Computed values

PET-MAD-S 1.6 (machine-learned potential) predicts that Ag₄In [I4/m, No. 87] has a bulk elastic modulus of 77 GPa.
r²SCAN+rVV10 with HSE06 band edges predicts that an antimony substitutional on tellurium in zincblende MgTe has a no. of unpaired e⁻ (charge +2) of 1, a no. of unpaired e⁻ (charge +1) of 0.00, a no. of unpaired e⁻ (charge 0) of 1 and a no. of unpaired e⁻ (charge -1) of 0.00.
r2SCAN meta-GGA predicts that rock-salt SnAs (remark: metallic, and in good metals electrons carry most of the heat) has an electronic thermal conductivity κe at room temperature estimated using the Wiedemann-Franz law of 78 W/m-K, a B/G of 1.69, a P-wave velocity VP of 4.37 km s⁻¹, a transverse acoustic velocity of 2.51 km s⁻¹, an average sound velocity of 2.79 km s⁻¹, a characteristic Debye temperature Θ of 289 K and a minimum lattice thermal conductivity κ_min of 0.63 W/m-K. When SnAs (Fm-3m) is measured, the Debye temperature is 235 K (calorimetric).
r2SCAN meta-GGA gives RbCO2N5 [Cc] a rubidium electric field gradient (Vzz) of 1.19 ×10²¹ V/m², an EFG asymmetry parameter η at the Rb site of 0.46, a Rb NQCC (absolute value) of 3.83 MHz, a highest pure quadrupole resonance frequency of rubidium of 1.98 MHz, a carbon electric field gradient (Vzz) of 1.59 ×10²¹ V/m² and an EFG asymmetry parameter η at the C site of 0.15.
r2SCAN meta-GGA gives Ta₃W₂B [Cmcm, No. 63] a ΔHf of -0.34 eV per atom.
PET-MAD-S 1.6 (machine-learned potential) gives PdGa [Pm3̄m, No. 221] a cell volume per atom of 14.5 Å3/atom. In the lab, PdGa (P213) shows a volume of 14.68 Å³/atom (295 K, diffraction).
HSE06 with r²SCAN's spin-orbit shift predicts that monolayer MoₓW₁₋ₓS₂ (x = 0.75) stacked on monolayer MoSTe has a calculated Eg(MoSTe) of 1.49 eV and a calculated Eg(Mo₀.₇₅W₀.₂₅S₂) of 2.06 eV.
r2SCAN meta-GGA predicts that HfN [P6₃/mmc, No. 194] (NM calculation) has a cell volume per atom of 11.6 Å3/atom. As measured, HfN (Fm-3m) has a volume of 11.53 Å³/atom (diffraction).
r²SCAN + SOC predicts that (H₃O)BePO₄ [Pna2₁, No. 33] has a SOC-induced valence-band spin splitting of 0.00 meV and a spin-splitting energy ΔE (CB) of 0.00 meV.
r²SCAN shifted to the HSE06 gap gives AcPuO4(OH)2 [P-1] an energy at which direct absorption first reaches 1 per micrometre of 3.58 eV, a calculated absorption threshold measured from the band-gap energy of 0.17 eV, an energy at which direct absorption first reaches 10 per micrometre of 3.86 eV, an α_dir(589 nm) of 0.00 per μm and a photovoltaic efficiency limit of a 0.5 μm film from direct optical transitions of 1.0 %.
r2SCAN meta-GGA predicts that CaAu₆Al [P4/mmm, No. 123] has a real part ε1 of the complex permittivity for 633 nm light of -15 and an imaginary permittivity ε″ at 633 nm of 11.
PBEsol+DMFT at 600 K with a fixed double counting gives Sc₂Co₂Pd₂CdIn [P4mm, No. 99] (double counting: fixed, bands: pbesol, kelvin: 600) a magnetic-ion contribution to the states at the poorer edge of the DMFT gap (0 if there is no gap or a wide band sets it) of 0.00 %.
PET-MAD-S 1.6 (machine-learned potential) gives Ti₂WAl₂ [P4/mbm, No. 127] a G_VRH of 78.30 GPa, a modulus of elasticity (Hill average) of 198.9 GPa, an elastic constant C11 of 234.9 GPa, an elastic constant C12 of 120.0 GPa, an elastic constant C13 of 114.9 GPa and an elastic constant C33 of 158.4 GPa.
r2SCAN meta-GGA predicts that NbCrB [Pnma] has a ratio of absorption cross-section to particle volume for a small sphere suspended in water at wavelengths of 400 to 700 nm of 10 μm²/μm³ and a ratio of absorption cross-section to particle volume for a small sphere suspended in water at wavelengths of 700 to 1350 nm of 4.1 μm²/μm³.
r2SCAN meta-GGA gives a zinc substitutional on aluminum in Ga₅AlAs₅Sb [Pm, No. 6] (1 in every 4 substituted) a substitution energy E_sub of 0.87 eV.
r2SCAN meta-GGA gives Hf3V2Al6 [Pmmn] a total DOS at the Fermi energy calculated with SOC of 0.48 per eV per atom and an E_coh (SOC) of 4.85 eV per atom.
r²SCAN with HSE06 band edges predicts that interstitial O in SrIn2O4 [Pnma] (remark: further charges may be stable) has a no. of unpaired e⁻ (charge +2) of 0.00, a no. of unpaired e⁻ (charge +1) of 1, a no. of unpaired e⁻ (charge 0) of 0.00 and a no. of unpaired e⁻ (charge -2) of 0.00.
r²SCAN+rVV10 predicts that NaTlPb₂I₆ [R3, No. 146] has a mean Bader effective charge QB of Na of 0.87 e, a mean Bader effective charge QB of Tl of 0.60 e, a mean Bader effective charge QB of Pb of 1.03 e and a mean Bader effective charge QB of I of -0.59 e.
GGA-PBEsol predicts that RbLi2ScSb2 [P-3m1] (remark: without LO-TO splitting) has a highest-frequency Γ mode without LO–TO splitting of 422 cm⁻¹.
r²SCAN+rVV10 gives the W(110)/1L phosphorene junction (remark: the sheet didn't stay whole) a work per unit area to rigidly separate the interface of 4.635 J/m^2, an interfacial spacing of 2.031 Å, a WF of the contact of 4.962 eV and a vacuum level with the sheet relative to that without it of -0.583 eV.
r2SCAN meta-GGA predicts that CaMg7 [P-6m2] has a product of resistivity and electron mean free path along the least favourable axis of 18.5 ×10⁻¹⁶ Ω m².
r²SCAN+rVV10 gives Rb2LiTlTe2 [Ibam] a minimum Li–Te interatomic distance of 2.94 Å, a minimum Tl–Te interatomic distance of 3.34 Å and a minimum Rb–Te interatomic distance of 3.66 Å.
r²SCAN+U shifted to the HSE06 gap gives CoSbF₅ [C2/c, No. 15] an energy at which direct absorption first reaches 1 per micrometre of 4.98 eV, a calculated absorption threshold measured from the band-gap energy of 0.34 eV, an energy at which direct absorption first reaches 10 per micrometre of 5.80 eV, an α_dir(589 nm) of 0.00 per μm and a photovoltaic efficiency limit of a 0.5 μm film from direct optical transitions of 0.0 %.
r2SCAN meta-GGA predicts that YPt2B2 [C2/c] has a ratio of absorption cross-section to particle volume for a small sphere suspended in water at wavelengths of 400 to 700 nm of 17 μm²/μm³ and a ratio of absorption cross-section to particle volume for a small sphere suspended in water at wavelengths of 700 to 1350 nm of 6.7 μm²/μm³.